{"formula": "GaAgSeS", "sg": "I2₁2₁2₁", "xc": "r²SCAN", "mean linear thermal expansion at 300 K [ppm/K]": 6.3, "fully quasi harmonic thermal expansion at 300 K [ppm/K]": 6.6, "mean Gruneisen parameter at 300 K": 0.68, "thermal pressure at 300 K [MPa/K]": 1.1, "zero point swelling [% of volume]": 0.43, "volume at 300 K [Å³/atom]": 23.25}
{"formula": "MoSi2-type CuZr₂", "xc": "r²SCAN", "mean linear thermal expansion at 300 K [ppm/K]": 8.8, "mean linear thermal expansion from 300 to 1000 K [ppm/K]": 9.1, "fully quasi harmonic thermal expansion at 300 K [ppm/K]": 9.1, "electrons part of thermal expansion [ppm/K]": 0.1, "mean Gruneisen parameter at 300 K": 1.42, "thermal pressure at 300 K [MPa/K]": 3.0}
{"formula": "Ir₂Si", "sg": "Pnma", "observed": "linear thermal expansion coefficient 9.37 10⁻⁶/K (powder, 298 to 1373 K, high-temperature X-ray diffraction)", "xc": "r²SCAN", "mean linear thermal expansion at 300 K [ppm/K]": 7.0, "mean linear thermal expansion from 300 to 1000 K [ppm/K]": 7.5, "fully quasi harmonic thermal expansion at 300 K [ppm/K]": 7.3, "electrons part of thermal expansion [ppm/K]": 0.1, "mean Gruneisen parameter at 300 K": 2.18, "thermal pressure at 300 K [MPa/K]": 6.2}
{"formula": "IrGe", "sg": "Pnma", "xc": "r²SCAN", "mean linear thermal expansion at 300 K [ppm/K]": 8.5, "mean linear thermal expansion from 300 to 1000 K [ppm/K]": 8.9, "fully quasi harmonic thermal expansion at 300 K [ppm/K]": 9.0, "mean Gruneisen parameter at 300 K": 1.76, "thermal pressure at 300 K [MPa/K]": 4.5, "zero point swelling [% of volume]": 0.32}